Crystal  Space group  Case  Method  Remark  Result  experiment
Ga2Zn5Mg3  C2/c, monoclinic  -  DFT-r2SCAN  -  bare intraband plasma frequency ħω_p 5.51 eV; minimum unscreened plasma energy over polarizations 4.82 eV; lowest plasmon energy 12.40 eV; plasmonic quality factor −ε1/ε2 at 633 nm 1.3; solar absorptivity of the opaque material 18 %; T_vis of a 10 nm film 12 %  -
Au2Cu2Ti  C2/m, monoclinic  -  DFT-r2SCAN  -  average QTAIM atomic volume of Ti 9.8 Å3; average QTAIM atomic volume of Cu 12.6 Å3; average QTAIM atomic volume of Au 19.4 Å3  -
VZn2N3  Cmc21, orthorhombic  holes  HSE06+SOC  -  peak relaxation-time-normalized power factor at room temperature 10 ×10¹⁰ W/(m K² s); peak relaxation-time-normalized power factor at 600 K 27 ×10¹⁰ W/(m K² s); peak relaxation-time-normalized power factor at 900 K 44 ×10¹⁰ W/(m K² s)  -
BN/HgI2 vdW heterojunction  -  -  r²SCAN+rVV10  -  E_bind 10.7 meV/Å²; interlayer separation 3.57 angstrom; interface dipole energy -0.107 eV  -
SrGeO3  P-1, triclinic  neutral missing O atom (v_O), site 2i at 0.04 0.41 0.4, O-rich  DFT-r2SCAN  -  formation energy without structural relaxation 4.20 eV; net magnetic moment change Δμ 0.0 Bohr magnetons  -
Hf2Sc3MgN6  C2/m, monoclinic  -  DFT-r2SCAN  -  total DOS at the Fermi energy calculated with SOC 0.13 per eV per atom; spin-orbit-corrected cohesive energy E_coh 6.54 eV per atom  -
P4/nmm SnO(001)/Pm-3m PbTiO3(100) interface  -  -  r²SCAN+rVV10  -  work of separation per unit area 0.587 J m-2; minimum atom–atom distance between film and substrate 3.02 angstrom; interface dipole potential -0.958 eV  -
SnZn2Rh4Hf  P4/mmm, tetragonal  -  DFT-r2SCAN  -  interband ε2 at 0.5 eV 43; interband ε2 at 0.75 eV 34; interband ε2 at 1 eV 23; interband ε2 at 1.25 eV 23; interband ε2 at 1.5 eV 22; interband ε2 at 2 eV 23  -
FrTlCl3  Fm-3m  -  r²SCAN+rVV10  -  E_hull 5 meV/atom; D_calc 5.21 g cm⁻³; SOC-corrected formation energy -1.578 eV per atom  -
AlBiBa2S5  Cmc21, orthorhombic  -  r²SCAN+rVV10  -  spontaneous electric polarisation (Ps) 26.0 μC cm⁻²; barrier height for polarisation switching, upper bound 197 meV/atom; upper bound to the double-well depth of the polar distortion 166 meV/atom; ideal polarisation reversal field (upper limit) 117 MV/cm; total-energy difference E(nonpolar reference) − E(polar) 166 meV/atom  -
β-B6O  -  -  DFT-HSE06  -  clamped-ion dielectric permittivity ε(∞) 5.40; refractive index n 2.32; optical anisotropy Δn 0.109; sub-gap reflectivity R 0.159; αel 7.26 Å³ per formula unit  -
ZrCuNaS3  Cmcm, orthorhombic  F at the S position (F_S), site 8f at 0 0.37 0.56  DFT-HSE06  further charges may be stable  charge-state transition level (0/+) referenced to the VBM 1.39 eV; charge-state transition level (0/+) under the CBM 0.01 eV  -
LaNbO6Te  P-1, triclinic  holes  HSE06+SOC  The holes are so heavy that they may hop rather than move in bands, which the calculation assumes  Seebeck coefficient S at T = 600 K and doping concentration 1e+18 cm⁻³ 726 uV/K; Seebeck coefficient S at T = 600 K and doping concentration 1e+19 cm⁻³ 528 uV/K; Seebeck coefficient S at T = 600 K and doping concentration 1e+20 cm⁻³ 328 uV/K; Seebeck coefficient S at T = 600 K and doping concentration 1e+21 cm⁻³ 122 uV/K  -
marcasite FeS2  Pnnm  S vacancy, in the growth that favours it most  r²SCAN with HSE06 band edges  -  defect formation energy ΔHD,q (q = +1, EF = EV) 2.10 eV; defect formation energy ΔHD,q (q = 0, EF = EV) 2.87 eV; defect formation energy ΔHD,q (q = -1, EF = EV) 4.11 eV; defect formation energy ΔHD,q (q = -2, EF = EV) 5.62 eV  -
Ho2PtGa8  P4/mmm  -  DFT-r2SCAN  -  volume 18.4 Å³ per atom  -
Ti2Sc2O7  C2/m, monoclinic  Ca at the Sc position (Ca_Sc)  r²SCAN, against HSE06's band edges  -  donor CTL below the CB minimum 4.61 eV; acceptor ionization energy 1.10 eV; min(ET − EV, EC − ET) for the deepest defect level 1.10 eV  -
I-42d SiO2(001)/P-4m2 CdZnTe2(100) [zincblende (110)] interface  -  -  r²SCAN+rVV10  -  minimum atom–atom distance between film and substrate 1.80 angstrom  -
CaYAgTe3  Cmcm  -  r²SCAN+rVV10  -  Te 5p-band center vs. VBM (occupied states) -2.52 eV  -
Zr2Se3  C2/m, monoclinic  -  the RPA on formation and cohesion (on r²SCAN's orbitals)  from hcp Zr  E_f (RPA) -1.53 eV per atom  -
WAlO4  C2/m, monoclinic  S at the O position (S_O), site 4i at 0.39 0 0.22, in the growth that favours it most  r²SCAN with HSE06 band edges  further charges may be stable  ΔHf (EF = E_VBM + Eg/2) 2.90 eV  -
CIN  R3m, rhombohedral  at 2 GPa  DFT (LDA)  without LO-TO splitting  ω_max(Γ) 2158 cm^-1  CIN (R3m) at ambient pressure: highest zone-centre phonon = 2172 cm⁻¹ (78 K, Raman)
Cs2ClF  R-3m, rhombohedral  -  r²SCAN+rVV10 shifted to the HSE06 gap  -  refractive index n (λ → ∞) 1.58; clamped-ion dielectric permittivity ε(∞) 2.51; 589 nm refractive index 1.60; static electronic birefringence 0.014; birefringence at a wavelength of 589 nm 0.016; Abbe number 55  -
Ba3Fe2InO8  P-3m1  -  r²SCAN+U  -  Néel transition temperature 90 K; T_MFA 187 K; Curie-Weiss temperature θCW 59 K; spin-wave bandwidth 41 meV; largest spin-wave velocity 9.6 km/s  -
tetragonal Fe2B  I4/mcm  -  DFT-r2SCAN  -  shear elastic modulus 138 GPa  -